DFT results

Compound & Symmetry & System & Method & Resistivity at 300 K [μΩ cm] & experimental value \\
\hline
AgMg$_2$B$_3$ & Cmcm & - & r2SCAN & 9.8 & - \\
Ga$_2$Pt$_2$ScLa & P-3m1 & - & r2SCAN & 36.4 & - \\
CaC6 & R-3m & - & r2SCAN & 18.0 & resistivity = 46 μΩ cm (in the basal plane, 300 K, dc four-probe) \\
Ti$_6$ON$_2$ & P-31m & - & r2SCAN & 49.0 & - \\
Pd$_5$B$_2$ & C2/c & - & r2SCAN & 19.0 & resistivity = 26 μΩ cm (293 K) \\
ErAl$_{2}$Ge$_{2}$ & P$\bar{3}$m1 & - & r2SCAN & 17.0 & - \\
Pd & Fm-3m & +1.2% uniaxial strain along [110] & r2SCAN & 9.7 & unstrained Pd (fcc, Fm-3m): resistivity = 10.2 μΩ cm (298 K) \\
Pt$_7$Ba$_3$B$_2$ & R-3m & - & PBEsol & 24.4 & - \\
PtRhMo$_2$ & Pmm2 & - & r2SCAN & 12.0 & - \\
SrCaAuAl & Amm2 & on the lattice of SrCaAuZn & r2SCAN & 33.8 & - \\
HfZr$_3$CN$_3$ & I4mm & - & PBEsol & 13.3 & - \\
PdHfTe$_4$ & P-3m1 & - & PBEsol & 38.1 & - \\